Simulation summary

TlGdSe2 (No. 166) / r2SCAN+rVV10 / calculated energy band gap: 1.46 eV
ScZn3AlO6 (No. 160), P = 4.5 GPa / HSE / calculated energy band gap: 3.96 eV
B2 PdIn, +3.6% (110) biaxial strain / HSE / calculated energy band gap: 0.00 eV; vs experimental value: unstrained PdIn (B2, Pm-3m): band gap = 0 eV (a metal, no gap)
BiSCl (No. 156) / HSE06+D3 / calculated energy band gap: 2.38 eV; vs experimental value: BiSCl (Pnma): band gap = 1.89 eV (experimental value quoted from Springer Materials)
HfTi2Zn2Al2 (No. 8), Cm ordering, 70% unlike pairs / HSE / calculated energy band gap: 0.00 eV
UNi2Sn (Fm-3m) / DFT-LDA / calculated energy band gap: 0.00 eV
CaLaIn4 (No. 44), uniaxially strained by -1% along [100] / BEEF-vdW / calculated energy band gap: 0.00 eV
HP-Bi2O3, -1.6% (0001) biaxial strain / r2SCAN+D4 / calculated energy band gap: 2.10 eV; vs experimental value: unstrained Bi2O3 (α, monoclinic, P21/c): band gap = 2.85 eV